1. La$_{2}$YRhO$_{6}$ [No. 14], $\mathrm{V_{Y}}$ defect: r2SCAN with HSE06 band edges (remark: further charges may be stable) ε(−2/−3) − E$_{v}$ 1.00 eV, E$_{c}$ − ε(−2/−3) 2.63 eV
2. cubic Si(100)/orthorhombic Sr$_{2}$Sn(001) heterojunction: r2SCAN+rVV10 with HSE06 band edges valence band offset ΔE$_{v}$ (positive if lower in Sr$_{2}$Sn) -0.398 eV, conduction band offset ΔE$_{c}$ (positive if lower in Sr$_{2}$Sn) 0.190 eV
3. CsPb$_{3}$Cl$_{7}$ [No. 12]: r2SCAN+rVV10 shifted to the HSE06 gap n (λ = 589 nm, E at 35° to a) 2.07, principal index of refraction at λ = 589 nm with vibration direction 50° from c 2.09, index of refraction for b-polarized light (589 nm) 2.16
4. SiO$_{2}$ [No. 36]: DFT-r2SCAN (remark: without LO-TO splitting) maximum zone-center phonon frequency (no LO-TO splitting) 1239 cm⁻¹ [measured: SiO2 (rutile (stishovite), P42/mnm): highest zone-centre phonon 967 cm⁻¹ (Raman scattering)]